Computed values

When the sodium chromium hydride Na$_{2}$CrH$_{5}$ in Pnma, orthorhombic is calculated with r2SCAN meta-GGA, the electron density of states mass is 3.0 m_e, the effective density of conduction states at 300 K is 1.3e+20 per cm³, the distance to the next conduction band of its spin is 0.00 eV, the hole density of states mass is 31 m_e, the effective density of valence states at 300 K is 4.4e+21 per cm³ and the distance to the next valence band of its spin is 0.00 eV.
Experiment gives SnSe2 (P-3m1) a band gap of 1.02 eV. When the tin selenide SnSe$_{2}$ in I$\bar{4}$2d, tetragonal (atoms: as cut) is calculated with G0W0 from r2SCAN, the calculated band gap by G0W0 is 2.25 eV.
We ran r2SCAN with HSE06 band edges on the Zn–a-HfSiO$_{4}$ interface (remark: a learned potential made the glass; doubtful) and found that its hole barrier is 4.716 eV.
We ran r2SCAN+rVV10 with HSE06 band edges on a S atom occupying an O lattice site (S$_{\mathrm{O}}$) in orthorhombic V$_{2}$O$_{5}$ in Pmmn, orthorhombic (4e (0.25, 0.1, 0.49)) (remark: further charges may be stable) and found that its transition level above valence band (+4/0) is 2.29 eV and its transition level below conduction band (+4/0) is 0.97 eV.
When orthorhombic KBaCrO4 in Pnma, orthorhombic is calculated with r2SCAN+U, the mean spins with what they induce (Cr) is 1 μB.
In experiments on AgAlTe2 (I-42d), the volume is 29.31 Å³/atom (diffraction). When AgAlTe2 in I-42d is calculated with HSE06+D3, the volume is 29 Å³/atom.
We ran r2SCAN meta-GGA on ordered Sc$_{0.5}$Al$_{2.5}$N$_{2}$ in P3m1, trigonal and found that its calculated band gap is 0.0 eV.
We ran HSE06 + SOC on mobile electrons in potassium molybdenum selenide KMo$_{3}$Se$_{3}$ in P6$_{3}$/m, hexagonal and found that its highest power factor over relaxation time (600 K) is 10 ×10¹⁰ W/(m K² s) and its highest power factor over relaxation time (900 K) is 9.4 ×10¹⁰ W/(m K² s).